| Formula | Symmetry | System | Method | Remark | Result | experiment |
|---|---|---|---|---|---|---|
| Ti₂VMo₂ | R-3m | (01-15) slab | PBEsol | - | WF 4.59 eV | - |
| La₄SiTe₃ | I4/mmm | - | r2SCAN+rVV10 | - | density of states at the Fermi level with spin-orbit coupling 0.44 per eV per atom | - |
| Cu₂Al₂TeSe₃ | C2 | (001) slab | HSE06, as a correction to r2SCAN+rVV10 | - | surface IP (HSE06) 5.80 eV; E_vac − EC (HSE06) 3.69 eV | - |
| MnV₂Se₄S₂ | R3m | - | r2SCAN+rVV10 | - | F_vib including zero-point energy at 50 K 36 meV per atom; F_vib including zero-point energy at 100 K 34 meV per atom; F_vib including zero-point energy at 200 K 18 meV per atom; F_vib including zero-point energy at 298 K -8 meV per atom; F_vib including zero-point energy at 600 K -130 meV per atom; F_vib including zero-point energy at 1000 K -351 meV per atom | - |
| KErSnI₆ | P312 | - | r2SCAN+rVV10 | - | potassium electric field gradient (Vzz) -0.062 ×10²¹ V/m²; EFG asymmetry parameter η at the K site 0.00; absolute value of the nuclear quadrupole coupling constant of potassium 0.091 MHz; maximum potassium nuclear quadrupole resonance (NQR) frequency 0.045 MHz; tin electric field gradient (Vzz) -0.102 ×10²¹ V/m²; EFG asymmetry parameter η at the Sn site 0.00 | - |
| LaTeI | Pmmn | - | r2SCAN+rVV10 shifted to the HSE06 gap | - | n (E ∥ a, λ = 589 nm) 2.63; refractive index along the b axis at 589 nm 2.85; refractive index nc at 589 nm 2.50 | - |
| CoNiAs4 | P2/m | - | r2SCAN | metallic, and in good metals electrons carry most of the heat | ratio of bulk modulus to shear modulus 1.54; longitudinal elastic wave velocity (vl) 5.83 km s⁻¹; shear wave velocity 3.44 km s⁻¹; average speed of sound 3.82 km s⁻¹; TD 452 K; glass limit of κ_lat 1.1 W/(m K) | - |
| SnSbS₂Br | P2₁/m | Sb-121 Mossbauer data | r2SCAN+rVV10 | - | isomer shift (IS) at the Sb site relative to InSb -7.47 mm/s; Sb quadrupole coupling constant 6.70 mm/s; antimony electric field gradient (Vzz) -15.3 ×10²¹ V/m²; EFG asymmetry parameter η at the Sb site 0.29 | - |
| Pd₂GaAs | P2₁/c | - | r2SCAN | - | volume 16.3 A^3/atom | - |
| BaSi2 | P4332 | holes | HSE06 + SOC | - | largest ratio of power factor to scattering time at room temperature 12 ×10¹⁰ W/(m K² s); largest ratio of power factor to scattering time at 600 K 30 ×10¹⁰ W/(m K² s); largest ratio of power factor to scattering time at 900 K 41 ×10¹⁰ W/(m K² s) | - |
| TaON | C2/m | - | r2SCAN | - | F_vib including zero-point energy at 50 K 71 meV per atom; F_vib including zero-point energy at 100 K 70 meV per atom; F_vib including zero-point energy at 200 K 60 meV per atom; F_vib including zero-point energy at 298 K 43 meV per atom; F_vib including zero-point energy at 600 K -43 meV per atom; F_vib including zero-point energy at 1000 K -212 meV per atom | - |
| Zr₄VN₄ | I4/m | - | r2SCAN | - | logarithmic derivative of the magnetic moment with respect to volume 3.10; bulk modulus (K) 199 GPa | - |
| Y₂Ir₅B₄ | Fmmm | - | r2SCAN | - | interband imaginary permittivity ε″ at 0.5 eV 20; interband imaginary permittivity ε″ at 0.75 eV 7.7; interband imaginary permittivity ε″ at 1 eV 13; interband imaginary permittivity ε″ at 1.25 eV 23; interband imaginary permittivity ε″ at 1.5 eV 26; interband imaginary permittivity ε″ at 2 eV 21 | - |
| MnTa2F12 | P-1 | - | r2SCAN+U+rVV10 | - | net magnetization 0.33 Bohr magnetons per atom | - |
| Zr₆Ru₆OsAl | R-3 | (4-3-11) slab | r2SCAN | - | E_surf 2.58 J/m2 | - |
| C₁₃H₁₁BF₂N₂O | P-1 | - | r2SCAN+rVV10 | - | hull distance 226 meV per atom; atomisation energy per atom 5.24 eV/atom; density 1.52 g/cm³ | - |
| Li3U2PuS6 | C2/m | - | r2SCAN | - | density of states at the Fermi level with spin-orbit coupling 0.18 per eV per atom | - |
| Y₂Ru₃Ir | R-3m | - | r2SCAN | - | yttrium electric field gradient (Vzz) -0.24 ×10²¹ V/m²; EFG asymmetry parameter η at the Y site 0.00; ruthenium electric field gradient (Vzz) -4.98 ×10²¹ V/m²; absolute value of the nuclear quadrupole coupling constant of ruthenium 55.4 MHz; maximum ruthenium nuclear quadrupole resonance (NQR) frequency 16.6 MHz | - |
| SrMn₂As₂ | I4/mmm | - | r2SCAN | - | maximum phonon frequency 254 1/cm; frequency of the uppermost LO branch as q → 0 249 1/cm; first moment of the normalized phonon density of states 147 1/cm; Debye temperature from the mean lattice vibrational frequency 282 K; width of the largest phonon bandgap 0 1/cm; zero-point vibrational energy (ZPVE) 27.3 meV per atom | SrMn2As2 (trigonal CaAl2Si2-type, P-3m1): Debye temperature 303 K (single crystal, calorimetric, heat capacity) |
| CaTaNbO₆ | P-31c | - | r2SCAN | has imaginary modes; without LO-TO splitting | maximum zone-center phonon frequency (no LO-TO splitting) 750 1/cm | - |
| In₂SSe₂ | I4₁md | - | HSE06 | - | calculated band gap 2.35 eV | - |
| CaNi₃O₄ | Pm-3n | neutral vacancy on the Ca sublattice, 32-atom supercell | PBEsol | - | electronic density of states near the Fermi level (within about 0.4 eV) 0.681 states/eV per atom; spin polarisation of the electronic states near the Fermi level -7.20 %; net spin magnetic moment per cell 1.003 Bohr magnetons; max. atomic spin moment ms 0.081 Bohr magnetons | - |
| Rb₂KPuF₆ | C2/m | - | r2SCAN | - | absolute value of the spin moment μS at the Pu site (SOC included) 4.22 Bohr magnetons; total ms (with SOC) 4.86 μB per formula unit | - |
| Lu₃ScO₆ | R-3 | Cr atom occupying a Sc lattice site, 3a site at (0, 0, 0) | r2SCAN with HSE06 band edges | Its formation energy is below zero at every Fermi level, so either the crystal takes up this defect in bulk, or a competing phase that would limit it isn't listed | zero-phonon line for electron capture in charge state +1 4.02 eV; Franck–Condon shift for electron capture at charge +1 0.83 eV; mean phonon energy Eph for capture of an electron by the +1 charge state 77 meV; lower-bound estimate of the Huang–Rhys parameter S for electron trapping in charge state +1 10.8; classical electron capture barrier ΔEb (initial charge +1) 3.08 eV; emission maximum assuming radiative electron capture by a center of charge +1 3.19 eV | - |